DFT (PBEsol) predicts that CdTe has a CBM effective mass of 0.06 m0. Measurements on it find an electron mass of 0.096 m_e.
DFT (PBE) predicts that tetragonal ordered AlAs0.5Sb0.5 [P-4m2, #115] (biaxial ε∥ = +1.5%, (001) plane) has a CBM effective mass of 0.14 m0.
DFT-LDA gives GaAlN2 [R-3m] a CBM effective mass of 0.33 m0.
r2SCAN+rVV10 gives orthorhombic CdLiSb [Pnma, #62] a CBM effective mass of 0.14 m0.
DFT (PBEsol) predicts that monoclinic ordered Sn0.2Ge0.1Si0.7 [Cm, #8] (remark: doubtful: the gap is so narrow that the bands may be inverted) has a CBM effective mass of 0.27 m0.
DFT (PBE) gives tetragonal HgK2O2 [I4/mmm, #139] (remark: doubtful) a CBM effective mass of 1.02 m0.
SCAN gives tetragonal ordered Mg0.5Zn0.5O [P-4m2, #115] ((100)-plane biaxial strain: +2%, cell clamped out of plane) a CBM effective mass of 0.28 m0.
DFT (r2SCAN) predicts that β-N3Na (remark: doubtful: the cell's symmetry or starting geometry may have kept it from a lower structure) has a CBM effective mass of 1.51 m0.
DFT (r2SCAN) predicts that 3C-SiC [F-43m] (+1.8% shear strain between [001] and [110]) (remark: doubtful) has a CBM effective mass of 0.29 m0. In the lab, unstrained SiC (zincblende, F-43m) shows an electron mass of 0.31 m_e.
GLLB-SC gives 2H-AgCoO2 [P6_3/mmc, #194] a CBM effective mass of 0.62 m0.
TASK gives rock-salt CaSe [Fm-3m] (-3% biaxial strain in the (001) plane, other dimensions held) (remark: doubtful) a CBM effective mass of 0.37 m0.
DFT-LDA predicts that cubic FePV [F-43m, #216] (remark: doubtful: the gap is so narrow that the bands may be inverted) has a CBM effective mass of 0.42 m0.
DFT (r2SCAN) predicts that monoclinic NbO6Sr2Tl [P2_1/c, #14] has a CBM effective mass of 0.46 m0.
DFT (PBEsol) predicts that CuAu-ordered InGaP2 [P-4m2] (-2% biaxial strain in the (001) plane) has a CBM effective mass of 0.09 m0. Measurements on InGaP2 (alloy, F-43m) find an electron mass of 0.092 m_e (film, optically detected cyclotron resonance).
r2SCAN+rVV10 gives orthorhombic Cl3In2Na [Cmmm, #65] a CBM effective mass of 0.37 m0.
DFT (r2SCAN) gives Sc8AlInN10 [P-1] a CBM effective mass of 0.36 m0.
GLLB-SC gives tetragonal ordered In0.5Al0.5P [P-4m2, #115] (constrained to the GaAlP2 lattice) a CBM effective mass of 0.34 m0.
DFT (PBEsol) gives rhombohedral InNaO2 [R-3m, #166] (-2.25% strain applied along the [0001] axis) a CBM effective mass of 0.27 m0.
DFT (r2SCAN) gives monoclinic LaO14Ta2Y5 [C2/m, #12] (remark: doubtful) a CBM effective mass of 1.79 m0.
DFT (r2SCAN) predicts that rhombohedral CP2Sr [R-3m, #166] has a CBM effective mass of 0.31 m0.
GLLB-SC gives monoclinic ordered In0.5Ga0.5N [Cm, #8] a CBM effective mass of 0.09 m0.
PBEsol+D3 predicts that cristobalite-type BPO4 [I-4] (+1% biaxial strain in the (100) plane) has a CBM effective mass of 1.30 m0.
mBJ predicts that tetragonal AlAsB2P2 [I-4m2, #119] (remark: doubtful) has a CBM effective mass of 0.36 m0.
DFT (r2SCAN) gives tetragonal HfMgN2 [I4_1/amd, #141] a CBM effective mass of 0.28 m0.
DFT (PBE) gives Ca3NSb [Pm-3m] (-2% biaxial strain in the (111) plane) (remark: doubtful: the gap is so narrow that the bands may be inverted) a CBM effective mass of 0.13 m0.
RPBE+D3 predicts that B3 BeTe (+1% strain applied along the [111] axis) has a CBM effective mass of 0.29 m0.
r2SCAN+rVV10 gives AgSH [R3m] a CBM effective mass of 0.19 m0.
DFT-LDA gives ZnScAlO4 [Imma] a CBM effective mass of 0.36 m0.
RPBE gives rhombohedral GeN2Zn [R-3m, #166] (biaxial ε∥ = -1.2%, (0001) plane) a CBM effective mass of 0.38 m0.
LDA+U predicts that tetragonal O4SiTi [I-4, #82] (constrained to the GeSiO4 lattice) (remark: doubtful) has a CBM effective mass of 3.66 m0.
DFT (r2SCAN) predicts that cubic Sn3SrTe4 [Pm-3m, #221] has a CBM effective mass of 0.13 m0.
DFT (PBE) predicts that rhombohedral BBe2Cl2KO3 [R32, #155] has a CBM effective mass of 0.50 m0.